[PET-MAD, harmonic (on a structure that the potential relaxed and DFT didn't)] trigonal Pd₄SbTe₇ (space group #156): MLIP ratio of the top to the bottom of the first phonon gap (1 if gapless) = 1.14, zero-point energy from a machine-learned potential = 21.1 meV per atom, harmonic lattice entropy at 298 K from ML force field phonons = 515 J/(mol K), harmonic vibrational heat capacity at T = 298 K using a machine-learning force field (MLFF) = 290 J/(mol K)
[a learned potential, harmonic, on a structure that the potential relaxed and DFT didn't] hexagonal BeHfGe (space group #194), element: Ge: MLIP ratio of the top to the bottom of the first phonon gap (1 if gapless) = 1.17, zero-point energy from a machine-learned potential = 53.4 meV per atom, harmonic lattice entropy at 298 K from ML force field phonons = 75.9 J/(mol K), centroid of the Ge partial VDOS from a machine-learned force field (MLFF) = 210 cm-1, one-dimensional root-mean-square displacement of germanium at 298 K (MLIP) = 0.061 Å
[PET-MAD, harmonic (on a structure that the potential relaxed and DFT didn't)] triclinic TaK₃Se₆ (space group #1): MLIP ratio of the top to the bottom of the first phonon gap (1 if gapless) = 1.28, zero-point energy from a machine-learned potential = 22.2 meV per atom, harmonic lattice entropy at 298 K from ML force field phonons = 446 J/(mol K), harmonic vibrational heat capacity at T = 298 K using a machine-learning force field (MLFF) = 240 J/(mol K)
[PET-MAD, harmonic (on a structure that the potential relaxed and DFT didn't)] rhombohedral yttrium monoaluminate (YAlO3) (space group #167): MLIP ratio of the top to the bottom of the first phonon gap (1 if gapless) = 1, zero-point energy from a machine-learned potential = 73.7 meV per atom, harmonic lattice entropy at 298 K from ML force field phonons = 87.5 J/(mol K), harmonic vibrational heat capacity at T = 298 K using a machine-learning force field (MLFF) = 90.5 J/(mol K); vs experiment: YAlO3 (Pnma): heat capacity 91.3 J/(mol K) (298 K, quoted from Aggarwal et al.)
[a learned potential, harmonic, on a structure that the potential relaxed and DFT didn't] Zr2WGe2 (space group P4/mbm), element: Ge: MLIP ratio of the top to the bottom of the first phonon gap (1 if gapless) = 1, zero-point energy from a machine-learned potential = 34.2 meV per atom, harmonic lattice entropy at 298 K from ML force field phonons = 153.5 J/(mol K), centroid of the Ge partial VDOS from a machine-learned force field (MLFF) = 214 cm-1, one-dimensional root-mean-square displacement of germanium at 298 K (MLIP) = 0.060 Å